Calculated properties

| Formula | Space group | System | Functional | Remark | Result | observed |
|---|---|---|---|---|---|---|
| ScCuSeS | C2/m | - | r2SCAN | - | elastic stiffness C44 32.6 GPa; elastic stiffness C55 29.8 GPa; elastic stiffness C66 37.1 GPa; elastic stiffness C15 13.0 GPa; elastic stiffness C25 -1.5 GPa; elastic stiffness C35 -7.9 GPa | - |
| RbSnF5 | C2/c | - | r2SCAN | - | average volume per atom 21.0 Å^3/atom | - |
| zinc blende magnesium telluride | - | - | HSE06+BSE | - | refractive index n at 589 nm with electron-hole interaction 2.744 | - |
| cobalt ferrite | Imma | - | PBE+D3 | D3 may have made this false | modulus of elasticity in shear (isotropic) 57.2 GPa; Young's modulus (isotropic average) 155 GPa; aggregate Poisson's ratio 0.354 | CoFe2O4 (Fd-3m): Poisson's ratio 0.307 (polycrystal, 95% dense, ultrasonic longitudinal and transverse speeds) |
| CuYBaTeSe$_2$ | Cmcm | - | r2SCAN with spin–orbit coupling | - | r²SCAN bandgap including SOC 0.91 eV | - |
| (010)-oriented Al$_2$Ga$_3$N$_2$P$_3$ surface | Cm | 3.6 Å slab | r2SCAN+D4 | - | surface electron affinity (EA) 3.29 eV | - |
| Ta4V4FeCo3 | P422 | - | MACE-MPA-0 (machine-learned potential) | - | Hill shear modulus 54.39 GPa; aggregate Young's modulus Y (VRH) 148.6 GPa; frequency of the highest optical mode at Γ in the computed cell 264.4 cm-1; mixing energy relative to TaVCo and TaVFe in the P4/nbm structure 4.198 meV per atom; Poisson's ratio ν$_H$ in the Hill approximation 0.366; longitudinal wave speed c$_L$ in a polycrystal 4.757 km s⁻¹ | - |
| InSbTe$_3$ | Pnma | - | r2SCAN+rVV10 | - | calculated band gap of the monolayer 0.84 eV; calculated lowest single-layer direct bandgap 1.08 eV; calculated monolayer band gap with spin-orbit coupling 0.78 eV | - |
| PaPr$_2$Rb$_2$Se$_6$ | C2/m | - | r2SCAN+rVV10 | - | magnetic moment at the protactinium sites with 4f moments omitted 0.96 μB | - |
| Zn$_2$Rh$_3$W | P4/mmm | - | r2SCAN | - | ε$_2$^inter(0.5 eV) 52; ε$_2$^inter(0.75 eV) 41; ε$_2$^inter(1 eV) 30; ε$_2$^inter(1.25 eV) 29; ε$_2$^inter(1.5 eV) 27; ε$_2$^inter(2 eV) 25 | - |
| amorphous ITO (In:Sn = 59:41) | - | - | r2SCAN+rVV10 | a learned potential made the glass | volumetric mass density 6.749 g/cm3; Young modulus 116.704 GPa; average cation coordination number 5.803; average bond length 2.129 Å; formation energy E$_f$ -1.771 eV per atom | - |
| dioptase (CuSiO$_3$·H$_2$O) | - | - | HSE06 | - | calculated smallest valence-to-conduction band separation at the same k-point 4.39 eV | band gap 3.8 eV (rhombohedral dioptase, hexahydrate, powder, 300 K, UV-VIS reflectance) |
| caesium hexachloroplumbate(IV) | Fm-3m | electron transport | HSE06 with spin–orbit coupling | - | (PF/τ)_max (300 K) 2.7 ×10¹⁰ W/(m K² s); (PF/τ)_max (600 K) 7.3 ×10¹⁰ W/(m K² s); (PF/τ)_max (900 K) 12 ×10¹⁰ W/(m K² s) | - |
| Pb$_2$HF$_{10}$P | P-1 | electron transport | r2SCAN with spin–orbit coupling | - | Seebeck coefficient at 600 K and a carrier concentration of 1e+18 cm⁻³ -784 μV K⁻¹; Seebeck coefficient at 600 K and a carrier concentration of 1e+19 cm⁻³ -586 μV K⁻¹; Seebeck coefficient at 600 K and a carrier concentration of 1e+20 cm⁻³ -388 μV K⁻¹; Seebeck coefficient at 600 K and a carrier concentration of 1e+21 cm⁻³ -189 μV K⁻¹ | - |
| RuBi$_2$YO$_8$ | Cmmm | - | r2SCAN | - | mean atoms-in-molecules (AIM) charge on Y 2.29 e; mean atoms-in-molecules (AIM) charge on Bi 2.30 e; mean atoms-in-molecules (AIM) charge on Ru 2.12 e; mean atoms-in-molecules (AIM) charge on O -1.12 e | - |
| Sn$_2$HfSe$_6$ | - | nanosheet | HSE06 | - | electron affinity (EA) 5.43 eV | - |